Simulation summary

crystal  space group  system  functional  mean atomic volume [Å^3/atom]  observed
cubic Ba6SnO8  No. 225  (001) plane strained biaxially by -1.5%  r2SCAN  20.5  -
tetragonal Sr2FeTiO6  No. 123  -  r2SCANh  11.5  -
tetragonal Ti5WCo4  No. 123  external pressure of 4 GPa  MACE-MPA-0 (machine-learned potential)  13.5  -
monoclinic La4Co2ZnCd2  No. 6  (001) plane strained biaxially by -1.5%  r2SCAN  24.5  -
orthorhombic Ag3CrCl8  No. 21  -  r2SCAN+U+rVV10  23.4  -
Heusler NbCo2Al  -  external pressure of 2 GPa  PBEsol  12.7  -
rhombohedral Mg2AsI  No. 160  -  PBEsol  25.9  -
tetragonal Co2(AsO4)Cl  No. 129  -  r2SCAN  12.5  Co2(AsO4)Cl (P21/m): volume 13.98 Å³/atom (diffraction)
La2MoN3  Immm  -  r2SCAN  15.8  -
Hf4MnCu  P4/mmm  -  PET-OMat-S (machine-learned potential)  18.3  -
Co4Ni3Pt3Cu2  I4/mmm  -  PET-OMat-S (machine-learned potential)  12.3  -
rhombohedral HfH2Po  No. 160  -  r2SCAN  14.7  -
hexagonal KW6N9  No. 189  -  r2SCAN  13.2  -
orthorhombic uranium tetraaluminide  No. 74  -  r2SCAN  19.0  -
monoclinic FeSiP6  No. 12  -  r2SCAN  15.4  -
K2SrCdSb2  P-4m2  -  MS2  36.6  -